Computed values

Q: What does DFT-PBEsol give for orthorhombic SrCaMg<sub>4</sub>Ga<sub>2</sub>Sn<sub>2</sub> (Amm2)?
A: The lowest optical phonon at the zone centre (negative if imaginary) is 67.02 cm⁻¹.

Task: estimate the DFT-r2SCAN result for hexagonal CuLa3Se7Sn (#173) (uniaxially strained by -4.5% along [11-20], zero transverse strain).
Answer: lowest optical phonon at the zone centre (negative if imaginary) 32.37 cm⁻¹

Q: What does DFT-r2SCAN give for triclinic Lu<sub>4</sub>Se<sub>5</sub>S (P-1)?
A: The lowest optical phonon at the zone centre (negative if imaginary) is 66.24 cm⁻¹.

Q: What does MACE-MPA-0 (machine-learned potential) give for CaAgSbO4 (I-4) (remark: doubtful: it relaxed to a cell whose proportions differ from the given one's by over 8%)?
A: The lowest optical phonon at the zone centre (negative if imaginary) is 44.41 cm⁻¹.

Q: What does DFT-r2SCAN give for Ga6N5As (P31m)?
A: The lowest optical phonon at the zone centre (negative if imaginary) is 117.1 cm⁻¹.

Q: What does optB88-vdW give for 4H-SnS<sub>2</sub> (under +2.25% shear between [1-100] and [11-20])?
A: The lowest optical phonon at the zone centre (negative if imaginary) is 30.84 cm⁻¹.

Q: What does DFT-HSE06 give for rhombohedral Sc<sub>2</sub>SbAsO<sub>6</sub> (R3m) ((10-10) plane strained biaxially by -1.6%)?
A: The lowest optical phonon at the zone centre (negative if imaginary) is 71.84 cm⁻¹.

Q: What does DFT-PBEsol give for monoclinic Ta<sub>3</sub>WAs<sub>4</sub> (C2)?
A: The lowest optical phonon at the zone centre (negative if imaginary) is 100.9 cm⁻¹.

As measured, unstrained SrO (Fm-3m) has an electronic permittivity of 3.46 and a refractive index of 1.87 (average index).
Q: What does DFT-PBEsol give for rock-salt SrO (Fm-3m) ((001) plane strained biaxially by +1.6%)?
A: The lowest optical phonon at the zone centre (negative if imaginary) is 170.5 cm⁻¹, the mean electronic relative permittivity is 3.875, the long-wavelength refractive index (mean over directions) is 1.968 and the birefringence (extraordinary less ordinary index) is 0.004.

Task: estimate the DFT-HSE06 result for monoclinic K<sub>2</sub>CdSnS<sub>4</sub> (C2).
Answer: lowest optical phonon at the zone centre (negative if imaginary) 61.16 cm⁻¹

Task: estimate the PET-MAD-S 1.6 (machine-learned potential) result for trigonal Cd<sub>5</sub>Cu (P-3m1).
Answer: lowest optical phonon at the zone centre (negative if imaginary) 23.56 cm⁻¹

Task: estimate the r2SCAN+D3(BJ) result for rhombohedral BaV<sub>2</sub>As<sub>2</sub>O<sub>11</sub> (R-3m).
Answer: lowest optical phonon at the zone centre (negative if imaginary) -502.7 cm⁻¹

Task: estimate the MACE-MPA-0 (machine-learned potential) result for rhombohedral MgHg<sub>3</sub>ZnTe<sub>5</sub> (R3m).
Answer: lowest optical phonon at the zone centre (negative if imaginary) 18.98 cm⁻¹

Q: What does DFT-r2SCAN give for tetragonal Ag<sub>2</sub>CdSe<sub>4</sub> (I4<sub>1</sub>/a) (pressurized to 4 GPa) (remark: doubtful: the cell's symmetry or starting geometry may have kept it from a lower structure)?
A: The lowest optical phonon at the zone centre (negative if imaginary) is 43.60 cm⁻¹.

Q: What does DFT-r2SCAN give for monoclinic As<sub>3</sub>AlN<sub>3</sub>Sb (Cm)?
A: The lowest optical phonon at the zone centre (negative if imaginary) is -196.9 cm⁻¹.

Q: What does PET-OMat-S (machine-learned potential) give for Ti2Co (I4/mmm) (at 4 GPa)?
A: The lowest optical phonon at the zone centre (negative if imaginary) is 190.0 cm⁻¹.

Q: What does DFT-PBEsol give for FePt2Ni8 (C2/m)?
A: The lowest optical phonon at the zone centre (negative if imaginary) is 112.3 cm⁻¹.

Q: What does DFT-HSE06 give for trigonal In<sub>3</sub>Bi<sub>2</sub> (P-3m1) (fixed In<sub>3</sub>Sb<sub>2</sub> cell)?
A: The lowest optical phonon at the zone centre (negative if imaginary) is 42.17 cm⁻¹.

Task: estimate the DFT-PBEsol result for Al3InSe4 (Pm-3m) (+0.8% uniaxial strain along [110]).
Answer: lowest optical phonon at the zone centre (negative if imaginary) 55.93 cm⁻¹

Q: What does DFT-PBEsol give for tetragonal Pb<sub>2</sub>TiHfO<sub>6</sub> (P4mm)?
A: The lowest optical phonon at the zone centre (negative if imaginary) is -50.54 cm⁻¹, the mean electronic relative permittivity is 6.693, the long-wavelength refractive index (mean over directions) is 2.587 and the birefringence (extraordinary less ordinary index) is -0.084.

Task: estimate the DFT-PBEsol result for tetragonal CdSiN<sub>2</sub> (I-42d) (pressurized to 4 GPa).
Answer: lowest optical phonon at the zone centre (negative if imaginary) 127.7 cm⁻¹, mean lattice thermal conductivity at 300 K 28.46 W/(m K), lattice thermal conductivity across the c axis at 300 K 29.61 W/(m K), lattice thermal conductivity along the c axis at 300 K 26.15 W/(m K) and mean lattice thermal conductivity at 300 K with a single isotope of each element 30.45 W/(m K)

Q: What does PET-OMat-S (machine-learned potential) give for tetragonal Cr<sub>2</sub>Pt<sub>3</sub>Cu (P4/mmm)?
A: The lowest optical phonon at the zone centre (negative if imaginary) is 66.38 cm⁻¹.

Q: What does PET-OMat-S (machine-learned potential) give for hexagonal Ta<sub>2</sub>W<sub>3</sub>N<sub>5</sub> (P-6m2)?
A: The lowest optical phonon at the zone centre (negative if imaginary) is 54.07 cm⁻¹.

Task: estimate the PET-MAD-S 1.6 (machine-learned potential) result for tetragonal LiGaSe<sub>2</sub> (I-42d).
Answer: lowest optical phonon at the zone centre (negative if imaginary) 73.15 cm⁻¹, mean lattice thermal conductivity at 300 K 9.449 W/(m K), lattice thermal conductivity across the c axis at 300 K 8.330 W/(m K), lattice thermal conductivity along the c axis at 300 K 11.69 W/(m K) and mean lattice thermal conductivity at 300 K with a single isotope of each element 9.793 W/(m K)